Calculated properties

1. Sr3Lu4O9 [R3, rhombohedral]: r2SCAN bulk modulus B0 127 GPa
2. NaCd2GaO4 [I-42m, tetragonal]: PBEsol bulk modulus B0 82 GPa
3. SrTiH5 [Pnma, orthorhombic]: r2SCAN bulk modulus B0 48 GPa
4. CaFe2O4-type SrY2O4: r2SCAN bulk modulus B0 121 GPa
5. VFeCoRh [Pmmm]: PET-OMat-S (machine-learned potential) bulk modulus B0 157 GPa
6. Ge5Sb3 [Pm-3m, cubic]: vdW-DF bulk modulus B0 50 GPa
7. Ti2GeAsTe2 [P-4m2, tetragonal]: HSE06+D3(BJ) bulk modulus B0 64 GPa
8. Ag(O2)F [P2_1, monoclinic]: r2SCAN+rVV10 bulk modulus B0 34 GPa
9. In2S3 [R-3m]: r2SCAN bulk modulus B0 28 GPa [measured: In2S3 (I41/amd): bulk modulus = 57 GPa (powder, 300 K, synchrotron X-ray diffraction in a diamond anvil cell)]
10. V3Mn4Al [Pmmm, orthorhombic], nonmagnetic calculation: r2SCAN bulk modulus B0 241 GPa
11. Sn(PO4)F [C2/c, monoclinic]: r2SCAN bulk modulus B0 71 GPa
12. Sc6P2O [P21/c]: r2SCAN bulk modulus B0 95 GPa
13. Mg2Pt4Cu2B [I4/mmm, tetragonal]: r2SCAN bulk modulus B0 174 GPa
14. La2Rh2CuGe3 [Amm2]: r2SCAN bulk modulus B0 111 GPa
15. Nb4AlC2Sb [P-6m2, hexagonal]: r2SCAN bulk modulus B0 180 GPa
16. HfNb4Mo5 [P4/mmm, tetragonal]: r2SCAN bulk modulus B0 209 GPa
17. NiAlS2 [I2_12_12_1, orthorhombic]: r2SCAN bulk modulus B0 91 GPa
18. YRuGa3 [Pm-3m, cubic]: r2SCAN bulk modulus B0 121 GPa
19. GeS [P3m1, trigonal]: r2SCAN+rVV10 bulk modulus B0 27 GPa [measured: GeS (alpha-SnS type, Pnma): bulk modulus = 40.7 GPa]
20. YScB4 [Pmmm, orthorhombic], superlattice period 1 + 1: PET-OMAD-S (machine-learned potential) bulk modulus B0 165 GPa
21. HgAl2Po4 [I-4, tetragonal]: PET-MAD-S 1.6+D3(BJ) (machine-learned potential) bulk modulus B0 29 GPa
22. VAgGa2 [P4/mmm, tetragonal]: PBEsol bulk modulus B0 128 GPa
23. Sr2ZnN2 [I4/mmm, tetragonal]: r2SCAN+rVV10 bulk modulus B0 75 GPa
24. Gd3TlO [Pm-3m, cubic]: r2SCAN+rVV10 bulk modulus B0 86 GPa